Computed values

compound  space group  system  lab value  method  remark  result
cubic CuMo3  Pm-3n  -  -  EAM (force field)  without LO-TO splitting  highest-frequency Γ mode without LO–TO splitting 350 cm^-1
orthorhombic GaMg2PN4  Pmn2_1  point defect Ga_i, at the allowed chemical potentials that minimize its formation energy  -  r2SCAN with HSE06 band edges  further charges may be stable  formation energy E_f of the defect with charge +1 for a Fermi level at the top of the valence band 3.75 eV; formation energy E_f of the defect with charge 0 for a Fermi level at the top of the valence band 7.74 eV
Cu2MoS4  P-42m  -  -  DFT-r2SCAN  -  powder SHG coefficient 9.39 pm/V; maximum SHG coefficient d for parallel pump and harmonic polarizations 12.8 pm/V; Miller's ratio 0.060 pm/V
tetragonal ZnAu2Cu  P4/mmm  -  -  DFT-r2SCAN  -  electric field gradient Vzz at Cu -1.26 ×10²¹ V/m²; EFG asymmetry parameter η at the Cu site 0.00; magnitude of CQ(Cu) 6.73 MHz; frequency of the uppermost Cu NQR line 3.36 MHz; EFG asymmetry parameter η at the Zn site 0.00
cubic IrZr  Pm-3m  -  -  AM05  -  local spin moment on Ir 0.00 Bohr magnetons
rhombohedral ZrSrCl6  R-3  -  -  r2SCAN+rVV10  -  energy separation ΔE to the next valence band 0.00 eV
CdI2-type SiS2  -  +0.5% axial strain in the [11-20] direction  -  BEEF-vdW  -  lowest zone-center optical phonon frequency (negative if imaginary) 224.7 cm^-1
Al2O3–crystalline Ir3Al interface, interfacial oxygen 7 nm⁻²  -  -  -  r2SCAN with HSE06 band edges  a learned potential made the glass; doubtful  EF − Ev at the interface 3.224 eV
Bi2O2Se  C2/c  N on O's site  -  r2SCAN+rVV10 with HSE06 band edges  further charges may be stable  (3+/+) CTL above the VBM 0.62 eV; (3+/+) CTL below the CBM 0.99 eV; (+/-) CTL above the VBM 0.78 eV; (+/-) CTL below the CBM 0.83 eV
trigonal Ge3S4Te2  P3m1  -  -  HSE06+D3(BJ)  -  density of states within about 0.2 eV of the Fermi energy 0.365 states/eV per atom
orthorhombic Hf2CuLaN4  Cmcm  self-trapped hole  -  DFT-r2SCAN  no self-trapped carrier was found  stabilisation energy of the self-trapped state 0.00 eV
rhombohedral SnCr6Ca  R-3  -  -  DFT-r2SCAN  -  maximum local magnetic moment 3.21 Bohr magnetons; μ_0M_s 0.00 T; magnitude of the spin polarisation of the Fermi-level density of states 0.00 %; ferromagnetic stabilization energy relative to the lowest competing magnetic order -733 meV per magnetic atom
trilayer nickelate Ni3La4O8  -  under an applied pressure of 8 GPa  Ni3La4O8 (I4/mmm) at ambient pressure: volume 13.72 Å³/atom (diffraction)  DFT-r2SCAN  -  mean atomic volume 12.9 Å³/atom
YPuO2Te  I4mm  -  -  DFT-r2SCAN  -  in-plane (ab) electron effective mass 1.7 m_e; electron effective mass along [001] 21 m_e
orthorhombic OsO2Cl2  Fmmm  -  -  rev-vdW-DF2  doubtful: it relaxed to a cell whose proportions differ from the given one's by over 8%  mean atomic volume 19.1 Å³/atom
orthorhombic Cu2PrB2  Fmmm  -  -  PBEsol+U  -  density of states within about 0.4 eV of the Fermi energy 0.323 states/eV per atom; spin polarisation near the Fermi level -2.89 %; largest local spin magnetic moment μ_spin 1.930 Bohr magnetons
triclinic Sn3In4O12  P1  point defect Mg_In, position 1a, x/a = 0.53, y/b = 0.29, z/c = 0.18  -  r2SCAN with HSE06 band edges  -  number of unpaired spins in charge state +2 1; number of unpaired spins in charge state +1 0.00; number of unpaired spins in charge state 0 1; number of unpaired spins in charge state -1 0.00
trigonal Hg2Zn2SSe3  P3m1  -  -  DFT (LDA)  -  mean atomic volume 23.8 Å³/atom
tetragonal Mg2CaH6  P4/mmm  under biaxial strain of +1.6% in the (110) plane  -  PET-MAD-S 1.6 (machine-learned potential)  -  mean atomic volume 12.1 Å³/atom
tetragonal Y5Te  P4/mmm  -  -  DFT-r2SCAN  -  mean ε2 over 800–2500 nm (interband only, no Drude term) 32
monoclinic TaSe3  P2_1/m  -  -  r2SCAN+rVV10  -  elastic modulus c11 166 GPa; elastic modulus c12 27.7 GPa; elastic modulus c13 17.6 GPa; elastic modulus c22 181 GPa; elastic modulus c23 20.7 GPa; elastic modulus c33 65.3 GPa
AgSbSeS  P4/mmm  -  -  DFT-r2SCAN  -  reflectance at 450 nm 60 %; reflectance at 550 nm 65 %; reflectance at 633 nm 60 %; reflectance at 650 nm 60 %
hexagonal Mg3YP3  P6_3/mmc  -  -  DFT-r2SCAN  -  electric field gradient Vzz at Y 0.91 ×10²¹ V/m²; EFG asymmetry parameter η at the Y site 0.00
monoclinic BiBa2SbO6  -  point defect Co_Sb  -  DFT-HSE06  -  acceptor ionization energy (0/-) 0.58 eV; (0/-) CTL below the CBM 2.23 eV
hexagonal IrBa3  P6_3/mcm  -  -  r2SCAN+rVV10  -  net spin magnetisation including spin-orbit coupling 0.00 μB per formula unit
monoclinic Tl2Ge3Br8  C2/m  -  -  r2SCAN+rVV10  -  heat of formation -0.65 eV atom⁻¹
triclinic URb2BrCl6  P1  -  -  r2SCAN+U  -  U atomic magnetic moment μ(U) 1.13 Bohr magnetons
tetragonal Al4AgNi  P4/mmm  -  -  OFR2  -  mean atomic volume 16.5 Å³/atom
Heusler Co2MnGe  -  +0.8% axial strain in the [111] direction  -  DFT-HSE06  -  mean atomic volume 11.8 Å³/atom
monoclinic W2LaRbO8  C2/m  point defect Vac_O, on the 4i (0.49, 0, 0.65) site  -  DFT-HSE06  -  (-/2-) CTL above the VBM 4.68 eV; (-/2-) CTL below the CBM 0.52 eV
tetragonal CuRuY2  P4/mmm  -  -  DFT-r2SCAN  -  shear elastic modulus 38.9 GPa; E 102 GPa; Poisson coefficient 0.31; calculated density 7.01 g cm⁻³; K 89.7 GPa; Ranganathan–Ostoja-Starzewski anisotropy index 0.36
hexagonal AlAuS2  P6_3/mmc  calculated at 600 K  -  DFT-r2SCAN  -  lattice contribution to the thermal conductivity along a within one grain of size 100 nm 5.0 W m-1 K-1; b-axis lattice thermal conductivity of a single 100 nm grain 5.0 W m-1 K-1; c-axis lattice thermal conductivity of a single 100 nm grain 6.2 W m-1 K-1